GaCuPdNi (F-43m); r2SCAN; C_abs/V of a small sphere in water (400–700 nm): 23 μm²/μm³; C_abs/V of a small sphere in water (700–1350 nm): 6.3 μm²/μm³
CuAgO2 (Pmmm); LDA; average volume per atom: 12.2 Å³ per atom [measured: CuAgO2 (R-3m): volume 12.39 Å³/atom (diffraction)]
Al3Hf2 (Fdd2), (111) surface, terminated by Hf over Al; r2SCAN; electron work function: 3.90 eV
CoAgRb2O4 (Amm2); r2SCAN+U; electron effective mass along a: 0.44 m_e; electron m* (∥ c): 5.1 m_e; electron effective mass along b: 5.8 m_e
NiSn3(PO4)4 (Pm); r2SCAN+U shifted to the HSE06 gap; real part of the refractive index at 589 nm with the electric field 14° off the a axis: 1.85; refractive index at 14° from [001] at a wavelength of 589 nm: 1.86; b-axis refractive index at 589 nm: 1.88
HgCdMg2S2Se2 (Pmm2), biaxially strained by +3% in the (010) plane; r2SCAN+D3(BJ); frequency of the lowest Γ-point optical mode (negative values denote imaginary frequencies): 28.64 1/cm; average electronic part of the relative permittivity: 5.501; n∞ (orientational average): 2.345
cubic TiN (100)/antifluorite Ir2P (100) interface; r2SCAN+rVV10; shortest interatomic distance across the interface: 2.17 Å; contact potential across the interface: -2.30 eV
Ta3C2 (R-3c); r2SCAN; density of states at the Fermi level with spin-orbit coupling: 0.44 per eV per atom; spin-orbit-corrected cohesive energy E_coh: 8.21 eV per atom
GaYCl6 (R-3); r2SCAN (remark: doubtful); mh* (harmonic average over directions): 1.126 m_e
NbO-type MoN, (110) surface, terminated by a half layer of Mo2N2 over MoN; r2SCAN; electron work function: 4.09 eV [measured: MoN (phase not stated): work function 5.33 eV (capacitor top electrode material)]
YAgSi2 (Cmcm); r2SCAN; density of electronic states at εF: 0.23 per eV per atom
Co2Ru2YLaB4 (C222), uniaxial strain ∥ [100]: +0.75%; r2SCAN; average volume per atom: 14.0 Å³ per atom
AgBiF4 (P4/mmm); LDA; frequency of the lowest Γ-point optical mode (negative values denote imaginary frequencies): 73.99 1/cm
Rb3H3P2O8 (C2/m); r2SCAN shifted to the HSE06 gap; static refractive index n(0): 1.54; high-frequency relative permittivity: 2.37; 589 nm refractive index: 1.55; birefringence in the long-wavelength limit: 0.053; 589 nm birefringence: 0.054; Abbe number: 84
Cu4MgLa5 (P4/mmm); r2SCAN; La-5d N(EF) per eV per La atom: 1.13; La-4f N(EF) per eV per La atom: 0.12; Cu-3d N(EF) per eV per Cu atom: 0.13
TcKP (P4/nmm); r2SCAN+rVV10; CIELAB lightness: 57; CIE 1976 a* coordinate: 3; colour coordinate b*: -4; metric chroma C*ab: 5
PbPdMg5 (P4/mmm); r2SCAN; density of electronic states at εF: 0.25 per eV per atom
MnRbCs2O4 (Imm2); r2SCAN+U shifted to the HSE06 gap; static refractive index n(0): 1.76; high-frequency relative permittivity: 3.09; 589 nm refractive index: 1.80; birefringence in the long-wavelength limit: 0.012; 589 nm birefringence: 0.012; Abbe number: 25
anti-Ruddlesden-Popper Ca4Sb2O (I4/mmm), (001) surface; r2SCAN+rVV10; surface semilocal EA: 2.76 eV; surface semi-local DFT ionization potential (IP): 3.99 eV
Fe2BaCsBr8 (P1); r2SCAN+U+rVV10; calculated band gap: 0.84 eV
SnLiP (R-3m); r2SCAN; bulk modulus: 45 GPa
BaCuScS3 (Cmcm); HSE06; calculated band gap: 1.77 eV [measured: band gap 2.06 eV (powder, diffuse reflection spectroscopy)]
VInBaF6 (P3m1), neutral Cu at an interstitial site, 27-atom simulation cell, with respect to the elemental phases; WC (remark: doubtful: it includes the strain energy of another functional's geometry); ΔEf: 2.64 eV
LaSrAsTe (R3m), n-type conduction; r2SCAN + SOC (remark: The undoped crystal's own electrons and holes change the coefficient by 10 μV/K or more up to 10¹⁸ per cm³ at 900 K, and the second set's often at heavier doping and lower temperature too. Those values hang on the gap, and on giving electrons and holes the same relaxation time. r2SCAN usually makes a gap too narrow. HSE06 gives these bands a gap of 1.12 eV); Seebeck coefficient S at T = 300 K and doping concentration 1e+18 cm⁻³: -498 uV/K; Seebeck coefficient S at T = 300 K and doping concentration 1e+19 cm⁻³: -302 uV/K; Seebeck coefficient S at T = 300 K and doping concentration 1e+20 cm⁻³: -126 uV/K; Seebeck coefficient S at T = 300 K and doping concentration 1e+21 cm⁻³: -32 uV/K
NiPtNbO6 (P42nm); r2SCAN+U; Ni 3d PDOS per atom integrated over occupied states: 8.1; mean energy of the filled nickel 3d states measured from the Fermi level: -2.92 eV; Pt 5d PDOS per atom integrated over occupied states: 7.3; mean energy of the filled platinum 5d states measured from the Fermi level: -4.38 eV; Nb 4d PDOS per atom integrated over occupied states: 2.5; mean energy of the filled niobium 4d states measured from the Fermi level: -4.35 eV
HgZrMg (P4/nmm); PET-MAD-S 1.6 (machine-learned potential) (remark: doubtful: it relaxed to a cell whose proportions differ from the given one's by over 8%; without LO-TO splitting); maximum zone-center phonon frequency (no LO-TO splitting): 230 1/cm
Eu (Cmme); r2SCAN; average Eu Bader charge: 0.00 e
TiTa3Se6 (P6322); r2SCAN; worst-axis resistivity scaling figure of merit ρ0 × λ: 192 ×10⁻¹⁶ Ω m²; spin polarisation of the current: 24 %
InY2Ge (Amm2), lattice parameters set to La2InGe values; r2SCAN; electron-phonon coupling strength λ: 0.563; average distance an electron travels between collisions at 300 K: 3.653 nm
KC2N3 (P21/c); HSE06; calculated smallest valence-to-conduction band separation at the same k-point: 5.09 eV; calculated E_gap with SO coupling: 5.01 eV
In2SeS2 (I4_1md); r2SCAN+rVV10 and r2SCAN; longitudinal e_max: 0.17 C m⁻²; highest longitudinal piezoelectric charge constant d: 6.9 pC/N; maximum piezoelectric strain constant in shear: 11.5 pC/N; magnitude of the piezoelectric charge constant under hydrostatic pressure: 2.5 pC/N; largest longitudinal piezoelectric voltage constant: 113 mV m/N; largest electromechanical coupling k_t²: 1.1 %
rhombohedral RbTmS2 (10-14) on cubic BaSnO3 (110); r2SCAN+rVV10 with HSE06 band edges (remark: 4f levels left out); valence band offset Ev(RbTmS2) − Ev(BaSnO3): 2.29 eV; conduction band offset Ec(RbTmS2) − Ec(BaSnO3): 2.89 eV